DFT results

B1 lithium bromide (LiBr), pressure: 10 GPa by DFT-PBE → mean linear thermal expansion coefficient at 300 K 17.37 10⁻⁶/K, mean Grüneisen parameter at 300 K 1.504, heat capacity at constant pressure at 300 K 45.90 J/(mol K), entropy at 298.15 K 57.76 J/(mol K) [experimental value: LiBr (Fm-3m) at ambient pressure: linear thermal expansion coefficient 49.8 10⁻⁶/K (293 K), standard entropy 74.27 J/(mol K) (298.15 K); LiBr (fcc, Fm-3m) at ambient pressure: heat capacity 48.1 J/(mol K) (298 K); LiBr (rock salt, Fm-3m) at ambient pressure: Grüneisen parameter 1.834 (300 K)]
CsCl-type HfRu by DFT-PBEsol → mean linear thermal expansion coefficient at 300 K 6.205 10⁻⁶/K, mean Grüneisen parameter at 300 K 1.669, heat capacity at constant pressure at 300 K 48.24 J/(mol K), entropy at 298.15 K 67.72 J/(mol K)
Nb1 P2 Ta1 (space group Pc) by PET-OMAD-S (machine-learned potential) → mean linear thermal expansion coefficient at 300 K 6.371 10⁻⁶/K, mean Grüneisen parameter at 300 K 1.544, heat capacity at constant pressure at 300 K 87.32 J/(mol K), entropy at 298.15 K 96.00 J/(mol K)
Cu3 Rh1 (space group Pm-3m) by PET-OMAD-S (machine-learned potential) → mean linear thermal expansion coefficient at 300 K 14.13 10⁻⁶/K, mean Grüneisen parameter at 300 K 2.333, heat capacity at constant pressure at 300 K 96.92 J/(mol K), entropy at 298.15 K 129.92 J/(mol K)
Au (gold) (space group Fm-3m) by DFT-PBEsol → mean linear thermal expansion coefficient at 300 K 14.60 10⁻⁶/K, mean Grüneisen parameter at 300 K 3.193, heat capacity at constant pressure at 300 K 25.75 J/(mol K), entropy at 298.15 K 48.09 J/(mol K) [experimental value: linear thermal expansion coefficient 14 10⁻⁶/K (bonding wire), Grüneisen parameter 3.03 (293 K, from expansion), heat capacity 25.4 J/(mol K) (fcc), standard entropy 11.32 cal/(mol K) (fcc)]
KH (potassium hydride) (space group Fm-3m) by DFT-PBEsol (remark: doubtful) → mean linear thermal expansion coefficient at 300 K 36.34 10⁻⁶/K, mean Grüneisen parameter at 300 K 1.136, heat capacity at constant pressure at 300 K 39.18 J/(mol K), entropy at 298.15 K 50.46 J/(mol K) [experimental value: linear thermal expansion coefficient 39 10⁻⁶/K (293 to 673 K), heat capacity 37.91 J/(mol K) (B1, 298 K)]
rocksalt rubidium hydride (RbH) (space group Fm-3m) by DFT (LDA) (remark: doubtful) → mean linear thermal expansion coefficient at 300 K 29.07 10⁻⁶/K, mean Grüneisen parameter at 300 K 0.994, heat capacity at constant pressure at 300 K 38.88 J/(mol K), entropy at 298.15 K 60.72 J/(mol K)
Ca1 Pb3 Se4 (space group Pm-3m) by PET-OMAD-S (machine-learned potential) → mean linear thermal expansion coefficient at 300 K 18.59 10⁻⁶/K, mean Grüneisen parameter at 300 K 1.833, heat capacity at constant pressure at 300 K 201.76 J/(mol K), entropy at 298.15 K 384.48 J/(mol K)
KF (potassium fluoride) (space group Fm-3m) by DFT-PBE → mean linear thermal expansion coefficient at 300 K 35.83 10⁻⁶/K, mean Grüneisen parameter at 300 K 1.615, heat capacity at constant pressure at 300 K 49.96 J/(mol K), entropy at 298.15 K 68.96 J/(mol K) [experimental value: linear thermal expansion coefficient 31 10⁻⁶/K (rock-salt), Grüneisen parameter 1.48 (expansion), heat capacity 48.98 J/(mol K) (298.15 K), standard entropy 66.6 J/(mol K) (298 K)]
zincblende SiGe (space group F-43m) by PET-OMAD-S (machine-learned potential) → mean linear thermal expansion coefficient at 300 K 3.602 10⁻⁶/K, mean Grüneisen parameter at 300 K 0.488, heat capacity at constant pressure at 300 K 43.30 J/(mol K), entropy at 298.15 K 52.20 J/(mol K)
Al3 Ba3 Ge1 H3 Si2 (space group R3) by PET-OMAD-S (machine-learned potential) → mean linear thermal expansion coefficient at 300 K 13.91 10⁻⁶/K, mean Grüneisen parameter at 300 K 1.255, heat capacity at constant pressure at 300 K 227.6 J/(mol K), entropy at 298.15 K 307.7 J/(mol K)
LiF (space group Fm-3m) by DFT-PBEsol → mean linear thermal expansion coefficient at 300 K 32.56 10⁻⁶/K, mean Grüneisen parameter at 300 K 1.697, heat capacity at constant pressure at 300 K 42.56 J/(mol K), entropy at 298.15 K 35.72 J/(mol K) [experimental value: linear thermal expansion coefficient 37 10⁻⁶/K (273 to 373 K), Grüneisen parameter 1.58 (283 K), heat capacity 41.9 J/(mol K) (298.15 K), standard entropy 8.523 cal/(mol K) (rock-salt)]
As4 Mg1 Na4 Zn3 (space group I-42m) by DFT-PBEsol → mean linear thermal expansion coefficient at 300 K 22.16 10⁻⁶/K, mean Grüneisen parameter at 300 K 1.395, heat capacity at constant pressure at 300 K 293.6 J/(mol K), entropy at 298.15 K 435.2 J/(mol K)
Cr3 W1 (space group Fm-3m) by DFT-PBEsol → mean linear thermal expansion coefficient at 300 K 5.877 10⁻⁶/K, mean Grüneisen parameter at 300 K 1.655, heat capacity at constant pressure at 300 K 92.20 J/(mol K), entropy at 298.15 K 100.88 J/(mol K)
LaPb3 (space group Pm-3m) by PET-OMAD-S (machine-learned potential) → mean linear thermal expansion coefficient at 300 K 25.41 10⁻⁶/K, mean Grüneisen parameter at 300 K 2.437, heat capacity at constant pressure at 300 K 104.52 J/(mol K), entropy at 298.15 K 230.28 J/(mol K) [experimental value: linear thermal expansion coefficient 17.7 10⁻⁶/K (298 K, thermal expansion measured between 77 and 900 K)]
3C-germanium carbide (GeC) by DFT-PBEsol → mean linear thermal expansion coefficient at 300 K 3.484 10⁻⁶/K, mean Grüneisen parameter at 300 K 0.841, heat capacity at constant pressure at 300 K 33.08 J/(mol K), entropy at 298.15 K 28.82 J/(mol K)
ZB indium phosphide (InP) by DFT-PBEsol → mean linear thermal expansion coefficient at 300 K 4.411 10⁻⁶/K, mean Grüneisen parameter at 300 K 0.597, heat capacity at constant pressure at 300 K 45.32 J/(mol K), entropy at 298.15 K 64.68 J/(mol K) [experimental value: linear thermal expansion coefficient 4.75 10⁻⁶/K (288 to 923 K), Grüneisen parameter 0.6 (high-temperature value, thermal expansion), heat capacity 45.4 J/(mol K) (298.15 K, evaluated compilation), standard entropy 59.8 J/(mol K) (298.15 K, evaluated compilation)]
rocksalt calcium oxide (CaO) (space group Fm-3m) by DFT (LDA) → mean linear thermal expansion coefficient at 300 K 10.63 10⁻⁶/K, mean Grüneisen parameter at 300 K 1.567, heat capacity at constant pressure at 300 K 42.20 J/(mol K), entropy at 298.15 K 38.36 J/(mol K) [experimental value: linear thermal expansion coefficient 14 10⁻⁶/K (293 to 973 K, mean), Grüneisen parameter 1.31, heat capacity 42.8 J/(mol K) (lime, 298 K), standard entropy 9.5 cal/(mol K) (298 K, heat capacity measurements)]
hexagonal sodium antimonide (Na3Sb) by DFT-PBEsol → mean linear thermal expansion coefficient at 300 K 26.70 10⁻⁶/K, thermal expansion coefficient across the c axis at 300 K 31.47 10⁻⁶/K, thermal expansion coefficient along the c axis at 300 K 17.14 10⁻⁶/K, mean Grüneisen parameter at 300 K 1.175, heat capacity at constant pressure at 300 K 99.44 J/(mol K), entropy at 298.15 K 170.92 J/(mol K) [experimental value: standard entropy 176.2 J/(mol K) (298 K)]
B2 ruthenium aluminide (RuAl) (space group Pm-3m) by DFT-PBEsol → mean linear thermal expansion coefficient at 300 K 7.910 10⁻⁶/K, mean Grüneisen parameter at 300 K 1.837, heat capacity at constant pressure at 300 K 45.88 J/(mol K), entropy at 298.15 K 50.60 J/(mol K)
Br1 I1 K2 (space group P4/mmm) by DFT-PBEsol → mean linear thermal expansion coefficient at 300 K 44.58 10⁻⁶/K, mean Grüneisen parameter at 300 K 1.736, heat capacity at constant pressure at 300 K 105.24 J/(mol K), entropy at 298.15 K 207.76 J/(mol K)
Ni1 Sc1 (space group Pm-3m) by PET-OMAD-S (machine-learned potential) → mean linear thermal expansion coefficient at 300 K 12.90 10⁻⁶/K, mean Grüneisen parameter at 300 K 1.662, heat capacity at constant pressure at 300 K 48.10 J/(mol K), entropy at 298.15 K 68.34 J/(mol K)
rocksalt lanthanum monotelluride (LaTe) by PET-OMAD-S (machine-learned potential) → mean linear thermal expansion coefficient at 300 K 5.442 10⁻⁶/K, mean Grüneisen parameter at 300 K 1.025, heat capacity at constant pressure at 300 K 49.20 J/(mol K), entropy at 298.15 K 99.72 J/(mol K) [experimental value: linear thermal expansion coefficient 18 10⁻⁶/K (293 to 573 K, X-ray)]
oldhamite (calcium sulfide) (CaS), pressure: 1 GPa by DFT-PBE → mean linear thermal expansion coefficient at 300 K 13.38 10⁻⁶/K, mean Grüneisen parameter at 300 K 1.470, heat capacity at constant pressure at 300 K 46.92 J/(mol K), entropy at 298.15 K 56.54 J/(mol K) [experimental value: CaS (Fm-3m) at ambient pressure: heat capacity 47.4 J/(mol K) (300 K), standard entropy 13.5 cal/(mol K) (crystalline solid, 298.15 K, low-temperature calorimetry); CaS (rock salt, Fm-3m) at ambient pressure: linear thermal expansion coefficient 17 10⁻⁶/K (298 K)]
ZnTe (space group F-43m) by PET-OMAD-S (machine-learned potential) → mean linear thermal expansion coefficient at 300 K 8.342 10⁻⁶/K, mean Grüneisen parameter at 300 K 0.863, heat capacity at constant pressure at 300 K 48.36 J/(mol K), entropy at 298.15 K 81.60 J/(mol K) [experimental value: linear thermal expansion coefficient 8.19 10⁻⁶/K (cubic, 283 K), Grüneisen parameter 0.07 (zincblende, low-temperature limit, from thermal expansion), heat capacity 51 J/(mol K) (sphalerite, 298 K), standard entropy 77.8 J/(mol K) (zincblende, 298 K)]
B2 rhodium aluminide (RhAl) (space group Pm-3m) by PET-OMAD-S (machine-learned potential) → mean linear thermal expansion coefficient at 300 K 9.497 10⁻⁶/K, mean Grüneisen parameter at 300 K 1.915, heat capacity at constant pressure at 300 K 45.40 J/(mol K), entropy at 298.15 K 51.02 J/(mol K)
B1 calcium telluride (CaTe) by DFT (LDA) → mean linear thermal expansion coefficient at 300 K 14.47 10⁻⁶/K, mean Grüneisen parameter at 300 K 1.454, heat capacity at constant pressure at 300 K 48.98 J/(mol K), entropy at 298.15 K 78.78 J/(mol K) [experimental value: standard entropy 80.8 J/(mol K) (B1, 298.15 K)]
bcc sodium (Na) by DFT-PBE (remark: doubtful) → mean linear thermal expansion coefficient at 300 K 56.41 10⁻⁶/K, mean Grüneisen parameter at 300 K 1.169, heat capacity at constant pressure at 300 K 26.37 J/(mol K), entropy at 298.15 K 49.72 J/(mol K) [experimental value: linear thermal expansion coefficient 71 10⁻⁶/K (253 to 373 K), Grüneisen parameter 1.25 (293 K, from expansion), heat capacity 28.4 J/(mol K) (293 K), standard entropy 51.21 J/(mol K) (298 K)]
rocksalt potassium bromide (KBr) by PET-OMAD-S (machine-learned potential) → mean linear thermal expansion coefficient at 300 K 42.27 10⁻⁶/K, mean Grüneisen parameter at 300 K 1.631, heat capacity at constant pressure at 300 K 52.14 J/(mol K), entropy at 298.15 K 97.68 J/(mol K) [experimental value: linear thermal expansion coefficient 41 10⁻⁶/K (cubic, single crystal), Grüneisen parameter 1.49 (high-temperature limit, thermal expansion data), heat capacity 52.3 J/(mol K) (298 K), standard entropy 95.9 J/(mol K) (298 K)]
Be4Se3S (space group P-43m) by PET-OMAD-S (machine-learned potential) → mean linear thermal expansion coefficient at 300 K 6.804 10⁻⁶/K, mean Grüneisen parameter at 300 K 0.817, heat capacity at constant pressure at 300 K 155.92 J/(mol K), entropy at 298.15 K 162.08 J/(mol K)
B1 strontium oxide (SrO) by DFT-PBEsol → mean linear thermal expansion coefficient at 300 K 12.80 10⁻⁶/K, mean Grüneisen parameter at 300 K 1.639, heat capacity at constant pressure at 300 K 45.74 J/(mol K), entropy at 298.15 K 54.68 J/(mol K) [experimental value: linear thermal expansion coefficient 13.9 10⁻⁶/K (293 to 1473 K), Grüneisen parameter 1.74, heat capacity 45.03 J/(mol K) (298 K), standard entropy 55.5 J/(mol K) (cubic, 298 K)]
B2 MgSc (space group Pm-3m) by PET-OMAD-S (machine-learned potential) → mean linear thermal expansion coefficient at 300 K 16.02 10⁻⁶/K, mean Grüneisen parameter at 300 K 1.315, heat capacity at constant pressure at 300 K 47.68 J/(mol K), entropy at 298.15 K 64.22 J/(mol K)